Cu$_{3}$PbSe$_{2}$Te$_{2}$ (Fmm2) by PBEsol -> V/N 25 Å³ per atom
ordered Ga$_{0.25}$Al$_{0.75}$P (P$\bar{4}$3m) by r2SCAN -> V/N 20 Å³ per atom
rock-salt CaO (Fm-3m) by r2SCANh -> V/N 14 Å³ per atom; vs experiment: volume = 13.94 Å³/atom (298 K, diffraction)
Fe$_{8}$P (P6$_{3}$/mmc) by r2SCAN -> V/N 12 Å³ per atom
Ir$_{2}$La$_{5}$Sn (I4/mcm) by r2SCAN -> V/N 29 Å³ per atom
AsIn$_{6}$NP$_{4}$ (R3), +2% (0001) biaxial strain by r2SCAN -> V/N 25 Å³ per atom
Sr3C4Te (C2/m) by r2SCAN+rVV10 -> V/N 23 Å³ per atom
ordered NiTe$_{0.5}$Se$_{0.5}$ (R3m) by r2SCAN -> V/N 20 Å³ per atom
CrO$_{9}$Sn$_{2}$Sr$_{3}$ (C2/m) by r2SCAN+U -> V/N 13 Å³ per atom
ordered W$_{0.5}$Mo$_{0.5}$SeS (P1) by rVV10 -> V/N 20 Å³ per atom
Ni$_{5}$PdTi$_{2}$ (P3m1) by r2SCAN -> V/N 12 Å³ per atom
As$_{2}$Se$_{3}$Y$_{4}$ (Immm) by r2SCAN+rVV10 -> V/N 27 Å³ per atom
Fe$_{2}$Mn$_{5}$Ni$_{3}$ (Cmmm) by PBEsol -> V/N 11 Å³ per atom
CoFe$_{2}$ (P4/mmm) by r2SCAN -> V/N 11 Å³ per atom
Ca$_{5}$CrN$_{5}$ (Pbcm) by r2SCAN -> V/N 15 Å³ per atom
C$_{10}$H$_{10}$I$_{2}$CdN$_{6}$O$_{2}$ (P$\bar{1}$) by rVV10 -> V/N 12 Å³ per atom
K4Sn2Ge2As2SbP (Cm), 1 + 1 superlattice by PBEsol -> V/N 29 Å³ per atom
γ-CuTi-type AgTi by OFR2 -> V/N 17 Å³ per atom; vs experiment: AgTi (P4/mmm): volume = 17.17 Å³/atom (diffraction)
C$_{13}$H$_{16}$N$_{2}$O$_{4}$ (P$\bar{1}$) by r2SCAN+rVV10 -> V/N 9 Å³ per atom
IrMoTaV (F$\bar{4}$3m) by r2SCAN -> V/N 15 Å³ per atom
InOPb$_{3}$ (Pm$\bar{3}$m) by LDA+U -> V/N 24 Å³ per atom
Ca$_{2}$HfN$_{4}$V (P2/m) by HSE06 (remark: doubtful: a missing or small moment may come from starting with too little spin, or none) -> V/N 12 Å³ per atom
BaPdAg (C2/m) by r2SCAN -> V/N 27 Å³ per atom
Mg$_{0.767}$Cd$_{0.233}$CN$_{2}$ (R$\bar{3}$m), random solid solution by r2SCAN -> V/N 11 Å³ per atom
HfTi2NiPd3As4 (Pm) by r2SCAN -> V/N 16 Å³ per atom
Cu$_{4}$NiYb (F$\bar{4}$3m) by r2SCAN -> V/N 14 Å³ per atom
CuHgBeAlTe4 (I-4) by r2SCAN+rVV10 -> V/N 27 Å³ per atom
BaHfO$_{6}$ScSr (F$\bar{4}$3m) by HSE06 -> V/N 14 Å³ per atom
half-Heusler AsCoHf by r2SCAN -> V/N 16 Å³ per atom
Cd$_{5}$Se$_{4}$Te$_{2}$Zn (P3m1) by r2SCAN -> V/N 30 Å³ per atom
Bi2FeF8 (C2/m) by r2SCAN+U -> V/N 15 Å³ per atom
AsO$_{12}$Pu$_{3}$Rb$_{2}$ (P1) by r2SCAN -> V/N 17 Å³ per atom